Simulation summary

formula	space group	system	experiment	theory	remark	result
Ba1 Ge2 In1 Pt1	I4mm, no. 107	-	-	PET-MAD-S 1.6 (machine-learned potential)	-	polycrystalline shear modulus in the Voigt-Reuss-Hill approximation 33.88 GPa; Young's modulus (Voigt–Reuss–Hill average) 88.56 GPa; second-order elastic constant C11 125.3 GPa; second-order elastic constant C12 50.21 GPa; second-order elastic constant C13 53.66 GPa; second-order elastic constant C33 123.0 GPa
CuFeCr4Se4S4	F-43m	-	-	HSE06	-	calculated min. direct gap 1.53 eV
Hf2 Pd1 Ru1 Sb2	I-42d, no. 122	-	-	r2SCAN	signs depend on the cell's orientation	piezoelectric stress constant (e14) 0.25 C m⁻²; piezoelectric stress constant (e36) 0.32 C m⁻²
C₂₄H₁₂I₄N₂	P-1, no. 2	-	volume = 13.93 Å³/atom (293 K, diffraction)	r2SCAN+rVV10	-	volume 13.1 Å³/atom
B3 Bi1 F12	P6₃/m, no. 176	V_F, Wyckoff position 6h (0.02, 0.47, 0.25), at the chemical potential limit most favourable to the defect	-	r2SCAN with HSE06 band edges	further charges may be stable	defect formation energy with EF halfway between the VBM and CBM -0.14 eV
O3 W1	P2₁/c, no. 14	-	-	r2SCAN	doubtful: two programs disagree under PBEsol	⟨dNN⟩ 1.787 Å; minimum distance from O to its nearest neighbors 1.752 Å
rock-salt YAs	Fm-3m	electrons	-	HSE06+SOC	-	S (900 K, doping 1e+18 cm⁻³) -26 μV K⁻¹; S (900 K, doping 1e+19 cm⁻³) -27 μV K⁻¹; S (900 K, doping 1e+20 cm⁻³) -33 μV K⁻¹; S (900 K, doping 1e+21 cm⁻³) -44 μV K⁻¹
Cu3 S4 Ti1	P-43m, no. 215	-	-	r2SCAN	-	magnetic moment at the Cu site 0.14 μ_B; magnetic moment at the S site 0.06 μ_B
ε-FeSi	-	-	band gap = 0.05 eV (B20 (ε))	r2SCAN	-	calculated largest eigenvalue gap in the neighborhood of the Fermi level 0.325 eV; calculated highest occupied to lowest unoccupied eigenvalue gap 0.325 eV
Ti4NiRh3	P4/mmm	-	-	r2SCAN	-	imaginary part of the dielectric constant due to interband transitions at 3 eV 21; imaginary part of the dielectric constant due to interband transitions at 5 eV 12
Ge2Sb2S5	P-3m1	-	-	r2SCAN+D4	-	volume 22.3 Å³/atom
C₆H₈N₂O₂S	P2₁/c, no. 14	-	-	HSE06+D3(BJ)	doubtful	me* 1.80 m_e